formula & space group & case & experiment & theory & remark & result \\
\hline
Sn$_2$TaTi$_3$ & #65 & - & - & r²SCAN & - & V/N 18.3 A^3/atom \\
Fm-3m NaBr(110) on Immm RbO(011), fit 3 & - & - & - & r2SCAN+rVV10 with HSE06 band edges & - & hole barrier from NaBr into RbO -3.62 eV; electron barrier from RbO into NaBr -1.78 eV \\
LiNa$_2$K$_3$TeO$_6$ & #9 & hole-type charge carriers & - & HSE06+SOC & The holes are so heavy that they may hop rather than move in bands, which the calculation assumes & Seebeck coefficient (1e+18 cm⁻³ doping, 900 K) 844 uV/K; Seebeck coefficient (1e+19 cm⁻³ doping, 900 K) 646 uV/K; Seebeck coefficient (1e+20 cm⁻³ doping, 900 K) 448 uV/K; Seebeck coefficient (1e+21 cm⁻³ doping, 900 K) 249 uV/K \\
B$_3$P$_2$Sb & #44 & under 2 GPa & - & MS-B86bl & - & V/N 13.4 A^3/atom \\
CuSb$_3$ & #12 & spin polarisation off & - & r2SCAN+rVV10 & - & V/N 25.6 A^3/atom \\
Pd8BiAs2 & P-1 & - & - & r²SCAN & - & main component V$_{zz}$ of the EFG tensor at Bi 32.4 ×10²¹ V/m²; Bi-site field-gradient asymmetry parameter 0.68; magnitude of the Bi quadrupole coupling constant 331 MHz; highest NQR transition frequency for Bi 53.0 MHz; main component V$_{zz}$ of the EFG tensor at As -5.03 ×10²¹ V/m²; As-site field-gradient asymmetry parameter 0.14 \\
GaNbTi$_3$ & #11 & - & - & r²SCAN & - & saturation magnetization 0.23 T; spin polarization at E$_F$ 10 % \\
LaFe4Si & Cmmm & - & - & r²SCAN & - & compression modulus 111 GPa \\
CsSbCl$_4$F$_2$ & #84 & - & - & r2SCAN+SOC & - & r2SCAN E$_g$ w/ SOC 2.81 eV \\
Sn$_2$Al$_3$Ca$_3$SbO$_{14}$ & #150 & - & - & GGA-PBEsol & - & V/N 12.8 A^3/atom \\
InTl$_3$K$_2$Br$_6$ & #5 & - & - & r2SCAN+SOC & - & formation energy per atom -1.31 eV atom⁻¹ \\
La$_4$GeSi$_3$ & #25 & - & - & r²SCAN & - & V/N 26.2 A^3/atom \\
amorphous Ge26As5Te44Se25 & - & - & - & r2SCAN+rVV10 & a learned potential made the glass; this method failed its lab check; its conductivities tend to be low & Allen-Feldman thermal conductivity at 300 K 0.128 W m⁻¹ K⁻¹; heat diffusivity at 300 K 0.106 mm²/s \\
TiSi$_2$(111) [Fddd] grown on SnO$_2$(100) [P4$_2$/mnm], lattice match 2 & - & - & - & r2SCAN+rVV10 & - & closest atomic contact across the interface 1.62 Å; interface dipole (ID) -1.57 eV \\
WMoSe2S2 & P3m1 & - & - & r2SCAN+rVV10 & - & elastic shear modulus 39.2 GPa; elastic modulus 95.1 GPa; Poisson ratio (ν) 0.21; ρ$_{calc}$ 7.19 g/cm3; bulk modulus under hydrostatic loading 40.1 GPa; universal anisotropy 5.0 \\
Cu3Au-type Pt$_3$Ti & - & -2% [110] uniaxial strain & unstrained Pt3Ti (Pm-3m): volume = 14.80 Å³/atom (diffraction) & r²SCAN & - & V/N 15.0 A^3/atom \\
NpCu$_2$Tl$_2$S$_4$ & #12 & - & - & r²SCAN & - & Cu magnetic moment -0.04 Bohr magnetons; Np magnetic moment 3.00 Bohr magnetons \\
xenon tetrafluoride & #87 & under 4 GPa & - & r2SCAN+D3(BJ) & - & V/N 13.5 A^3/atom \\
AmI$_4$ & #2 & - & - & r2SCAN+rVV10 & - & Am magnetic moment 6.09 Bohr magnetons \\
C$_{26}$H$_{34}$N$_4$ & #2 & - & - & r2SCAN+rVV10 & - & m$_e$* (5° from a*) 0.96 m_e; conduction-band effective mass at 4° to the b direction 6.6 m_e \\
PtIr$_2$Mo$_2$B$_5$ & #44 & - & - & r²SCAN & - & imaginary dielectric function ε$_2$ (interband only) at 0.5 eV 82; imaginary dielectric function ε$_2$ (interband only) at 0.75 eV 53; imaginary dielectric function ε$_2$ (interband only) at 1 eV 38; imaginary dielectric function ε$_2$ (interband only) at 1.25 eV 35; imaginary dielectric function ε$_2$ (interband only) at 1.5 eV 26; imaginary dielectric function ε$_2$ (interband only) at 2 eV 20 \\
Ca3Pt8Bi & R3m & - & - & r²SCAN & - & reflectance at a wavelength of 450 nm 54 %; reflectance at a wavelength of 550 nm 56 %; reflectance at a wavelength of 633 nm 55 %; reflectance at a wavelength of 650 nm 55 % \\
Ag$_2$EuTe$_2$ & #164 & - & - & r2SCAN+rVV10 & - & formation energy per atom -0.82 eV atom⁻¹ \\
HgMg$_2$Te$_3$ & #119 & temperature: 900, bands: hse06, carriers: holes, doping: 19 & - & perturbation theory (r2SCAN) & - & high-frequency dielectric constant ε$_∞$ used in the AMSET calculation 6.7 \\
Pd$_2$B/Si(110) metal-semiconductor junction & - & - & - & r2SCAN with HSE06 band edges & this method failed its lab check & n-type Schottky barrier height 0.51 eV; p-type Schottky barrier height 0.61 eV \\
Ni$_3$Si(100) [Pm$\bar{3}$m] grown on Y$_2$SiO$_5$(20$\bar{1}$) [C2/c] & - & - & - & r2SCAN+rVV10 & - & closest atomic contact across the interface 1.90 Å; interface dipole (ID) 1.36 eV \\
SnTi & #194 & - & - & HSE & - & lowest zone-centre optic mode frequency (negative when imaginary) 124.1 cm-1 \\
FeS & P63/mmc & - & FeS (α, P-62c): formation enthalpy = -96.2 kJ/mol (298 K) & LAK & - & formation energy per atom 0.03 eV atom⁻¹ \\
InGd$_3$O & #221 & - & - & PBEsol+SOC & - & computed E$_g$ 0.00 eV \\
Ti6MoIn5 & C2/m & - & - & r²SCAN & - & magnetic moment 0.00 μB/atom \\
Ni2Ag2Cu2Al9 & P3m1 & Fe substituting for Cu (site 2 of 2), 1 in 6 & - & MACE-MPA-0 (machine-learned potential) & - & energy of substitution -0.34 eV \\
Ni$_2$LaB & #180 & - & - & r²SCAN & - & elastic shear modulus 37.5 GPa; elastic modulus 102 GPa; Poisson ratio (ν) 0.37; ρ$_{calc}$ 7.70 g/cm3; bulk modulus under hydrostatic loading 125 GPa; universal anisotropy 0.35 \\